* amorphous hafnium aluminum lanthanum titanium oxide (Al/(Hf+Al+La+Ti) = 0.21, La/(Hf+Al+La+Ti) = 0.2, Ti/(Hf+Al+La+Ti) = 0.2): r²SCAN+rVV10 (remark: a learned potential made the glass) Cahill-Pohl minimum thermal conductivity at 300 K 0.99 W/(m K), Cahill-Pohl minimum thermal conductivity at high temperature 1.1 W/(m K), longitudinal speed of sound 5.34 km/s, transverse speed of sound 2.77 km/s
* pyrochlore Y2Ti2O7 (Fd-3m): r²SCAN+D4 isotropic shear modulus 112 GPa, isotropic Young's modulus 285 GPa, isotropic Poisson's ratio 0.269, elastic constant C11 366 GPa, elastic constant C12 126 GPa, elastic constant C13 126 GPa; vs measured: C11 = 329.5 GPa (single crystal, resonant ultrasound spectroscopy)
* ZnNi2Cu3 (P6/mmm), on the lattice of MgNi2Cu3: DFT-PBEsol net moment 0.0 μB/atom
* RaAs (P-62m): r²SCAN+rVV10 energy above hull 14 meV/atom, cohesive energy 3.51 eV/atom, density 6.44 g/cm³, formation energy with spin-orbit coupling -1.142 eV/atom